First-principles data

LDA (VWN) run on AgTiS₂ [P3̄m1] finished: mean density of states in a window of roughly ±0.2 eV centred on E_F = 0.629 states/eV per atom, ⟨v_F⟩ = 3.312 10⁵ m/s
rVV10 run on TiSi [Cmmm] finished: mean density of states in a window of roughly ±0.2 eV centred on E_F = 0.586 states/eV per atom, ⟨v_F⟩ = 4.371 10⁵ m/s
PBE+SOC run on AuAg [P4/mmm] finished: mean density of states in a window of roughly ±0.2 eV centred on E_F = 0.236 states/eV per atom, ⟨v_F⟩ = 11.75 10⁵ m/s
PBE+D3(BJ) run on HfSeTe, sheet, bilayer, parallel stacking, Te over Te finished: mean density of states in a window of roughly ±0.2 eV centred on E_F = 0.217 states/eV per atom, adhesion energy between the two layers = 0.441 J m-2
RPBE run on beta-WB [Cmcm] finished: mean density of states in a window of roughly ±0.2 eV centred on E_F = 0.414 states/eV per atom, ⟨v_F⟩ = 6.478 10⁵ m/s
DFT-LDA run on ZrTaNb₂N₄ [P6̄m2] finished: mean density of states in a window of roughly ±0.2 eV centred on E_F = 0.216 states/eV per atom
DFT-LDA run on YCu₂In [Fm3̄m], lattice fixed to that of YAg₂In finished: mean density of states in a window of roughly ±0.2 eV centred on E_F = 0.396 states/eV per atom, ⟨v_F⟩ = 6.687 10⁵ m/s
r²SCAN run on NiWMoAl [F-43m], on the lattice of TiWMoAl (remark: doubtful: the cells may be in different spin or electronic states, so their differences needn't come from the stated change) finished: mean density of states in a window of roughly ±0.2 eV centred on E_F = 0.365 states/eV per atom, ⟨v_F⟩ = 4.264 10⁵ m/s, polarization-averaged intraband plasma energy = 3.659 eV, directionally averaged resistivity–mean free path product = 19.94 10⁻¹⁶ Ω m²
GGA-PBEsol run on HfRu₃ [Pm3̄m] finished: mean density of states in a window of roughly ±0.2 eV centred on E_F = 1.125 states/eV per atom, ⟨v_F⟩ = 4.505 10⁵ m/s
GGA-PBEsol run on Y₂C [R3̄m], (0001) plane strained biaxially by +4.5% finished: mean density of states in a window of roughly ±0.2 eV centred on E_F = 1.089 states/eV per atom, ⟨v_F⟩ = 1.881 10⁵ m/s, polarization-averaged intraband plasma energy = 2.117 eV, intraband plasma frequency ω_p (E ∥ ab) = 2.384 eV, bare c-axis plasma frequency ω_p,c = 1.442 eV, directionally averaged resistivity–mean free path product = 19.42 10⁻¹⁶ Ω m²
optB86b-vdW run on PtSn₂ [Fm3̄m], lattice fixed to that of PtAl₂ finished: mean density of states in a window of roughly ±0.2 eV centred on E_F = 0.285 states/eV per atom, ⟨v_F⟩ = 7.823 10⁵ m/s
GGA-PBEsol run on ZrGeSb [P4/nmm] finished: mean density of states in a window of roughly ±0.2 eV centred on E_F = 0.327 states/eV per atom, polarization-averaged intraband plasma energy = 4.377 eV, intraband plasma frequency ω_p (E ∥ ab) = 5.105 eV, bare c-axis plasma frequency ω_p,c = 2.313 eV, directionally averaged resistivity–mean free path product = 18.35 10⁻¹⁶ Ω m², bulk resistivity × MFP, basal plane = 13.55 10⁻¹⁶ Ω m²
GGA-PBEsol run on MoRuNiAl [P4mm] finished: mean density of states in a window of roughly ±0.2 eV centred on E_F = 0.730 states/eV per atom, ⟨v_F⟩ = 3.711 10⁵ m/s, G_H = 109.8 GPa, VRH-averaged elastic modulus E = 283.9 GPa, elastic stiffness c11 = 371.9 GPa, elastic stiffness c12 = 129.0 GPa
PBE+SOC run on TaNbMo2 [Fm-3m] finished: mean density of states in a window of roughly ±0.2 eV centred on E_F = 0.588 states/eV per atom, ⟨v_F⟩ = 7.905 10⁵ m/s
r²SCAN run on 9R Li, sheared by +3.38% between the [112̄0] and [0001] axes finished: mean density of states in a window of roughly ±0.2 eV centred on E_F = 0.458 states/eV per atom, ⟨v_F⟩ = 8.512 10⁵ m/s, polarization-averaged intraband plasma energy = 6.780 eV, directionally averaged resistivity–mean free path product = 9.796 10⁻¹⁶ Ω m², E(ε) − E(0) = 0.412 meV per atom, shearing stress (τ) = 0.173 GPa; vs measured: unstrained Li (Im-3m): plasma energy = 6.4 eV (by fitting optical data)
GGA-PBE run on rock-salt LaS, (001) plane strained biaxially by +3% finished: mean density of states in a window of roughly ±0.2 eV centred on E_F = 0.607 states/eV per atom, ⟨v_F⟩ = 6.532 10⁵ m/s, polarization-averaged intraband plasma energy = 5.556 eV, intraband plasma frequency ω_p (E ∥ ab) = 5.431 eV, bare c-axis plasma frequency ω_p,c = 5.798 eV, directionally averaged resistivity–mean free path product = 11.58 10⁻¹⁶ Ω m²
GGA-PBEsol run on VNbCN [R3m] finished: mean density of states in a window of roughly ±0.2 eV centred on E_F = 0.424 states/eV per atom, ⟨v_F⟩ = 4.659 10⁵ m/s, polarization-averaged intraband plasma energy = 5.198 eV, intraband plasma frequency ω_p (E ∥ ab) = 5.711 eV, bare c-axis plasma frequency ω_p,c = 3.979 eV, directionally averaged resistivity–mean free path product = 9.273 10⁻¹⁶ Ω m²
MS2 run on TiAu2Al [Fm-3m] finished: mean density of states in a window of roughly ±0.2 eV centred on E_F = 0.445 states/eV per atom
GGA-PBEsol run on Ni₂Cu₅ [R3̄m], (0001) plane strained biaxially by -2.4% finished: mean density of states in a window of roughly ±0.2 eV centred on E_F = 0.499 states/eV per atom
vdW-DF-C09 run on KLaZrNbO₆ [F4̄3m], at a pressure of 5 GPa finished: mean density of states in a window of roughly ±0.2 eV centred on E_F = 0.236 states/eV per atom
DFT-LDA run on Mo, (001) plane strained biaxially by +0.8% finished: mean density of states in a window of roughly ±0.2 eV centred on E_F = 0.634 states/eV per atom, ⟨v_F⟩ = 7.877 10⁵ m/s, polarization-averaged intraband plasma energy = 8.755 eV, intraband plasma frequency ω_p (E ∥ ab) = 8.718 eV, bare c-axis plasma frequency ω_p,c = 8.827 eV, directionally averaged resistivity–mean free path product = 5.888 10⁻¹⁶ Ω m²; vs measured: Mo (Im-3m): product of resistivity and mean free path = 6.2 10⁻¹⁶ Ω m² (film, 295 K, by Fuchs' model, Fuchs-Sondheimer fit of resistivity against thickness); unstrained Mo (Im-3m): plasma energy = 5.78 eV (from infrared Drude fit, optical), plasma energy = 7.46 eV (Drude fit by eye to infrared optical constants)
GGA-PBEsol run on InAuPtSn [P3m1] finished: mean density of states in a window of roughly ±0.2 eV centred on E_F = 0.423 states/eV per atom, ⟨v_F⟩ = 8.848 10⁵ m/s, polarization-averaged intraband plasma energy = 7.041 eV, intraband plasma frequency ω_p (E ∥ ab) = 7.872 eV, bare c-axis plasma frequency ω_p,c = 4.977 eV, directionally averaged resistivity–mean free path product = 10.08 10⁻¹⁶ Ω m²
optB88-vdW run on TiWMoC₂ [R3m] finished: mean density of states in a window of roughly ±0.2 eV centred on E_F = 0.710 states/eV per atom
vdW-DF run on Ti₂AlC MAX phase [P6₃/mmc], (0001) plane strained biaxially by -2% finished: mean density of states in a window of roughly ±0.2 eV centred on E_F = 0.371 states/eV per atom
DFT-LDA run on V₃Ir [Pm3̄n], lattice fixed to that of Ti₃Ir finished: mean density of states in a window of roughly ±0.2 eV centred on E_F = 0.806 states/eV per atom
r²SCAN run on AlB2-type HfB₂ [P6/mmm], at a pressure of 2.5 GPa finished: mean density of states in a window of roughly ±0.2 eV centred on E_F = 0.095 states/eV per atom, polarization-averaged intraband plasma energy = 4.856 eV, intraband plasma frequency ω_p (E ∥ ab) = 4.936 eV, bare c-axis plasma frequency ω_p,c = 4.691 eV, directionally averaged resistivity–mean free path product = 21.61 10⁻¹⁶ Ω m², bulk resistivity × MFP, basal plane = 20.93 10⁻¹⁶ Ω m²
GGA-PBEsol run on NbRu₂ [I4/mmm] finished: mean density of states in a window of roughly ±0.2 eV centred on E_F = 0.828 states/eV per atom, ⟨v_F⟩ = 4.298 10⁵ m/s, G_H = 74.59 GPa, VRH-averaged elastic modulus E = 204.7 GPa, elastic stiffness c11 = 502.0 GPa, elastic stiffness c12 = 118.2 GPa
GGA-PBE run on ZrVC [R3m] finished: mean density of states in a window of roughly ±0.2 eV centred on E_F = 0.864 states/eV per atom, ⟨v_F⟩ = 2.942 10⁵ m/s
DFT-LDA run on KSnP [P6₃/mmc] finished: mean density of states in a window of roughly ±0.2 eV centred on E_F = 0.530 states/eV per atom
DFT-LDA run on SrCu₂P₂ [I4/mmm], lattice fixed to that of SrCu₂As₂ finished: mean density of states in a window of roughly ±0.2 eV centred on E_F = 0.414 states/eV per atom
r²SCAN run on alpha-Ca, (111) plane strained biaxially by -1% finished: mean density of states in a window of roughly ±0.2 eV centred on E_F = 1.188 states/eV per atom, ⟨v_F⟩ = 4.549 10⁵ m/s, polarization-averaged intraband plasma energy = 4.573 eV, intraband plasma frequency ω_p (E ∥ ab) = 4.597 eV, bare c-axis plasma frequency ω_p,c = 4.525 eV, directionally averaged resistivity–mean free path product = 13.00 10⁻¹⁶ Ω m²
WC run on Pt finished: mean density of states in a window of roughly ±0.2 eV centred on E_F = 1.828 states/eV per atom, ⟨v_F⟩ = 4.325 10⁵ m/s, polarization-averaged intraband plasma energy = 8.700 eV, directionally averaged resistivity–mean free path product = 3.497 10⁻¹⁶ Ω m²; vs measured: plasma energy = 6.6 eV (300 K, infrared Drude fit)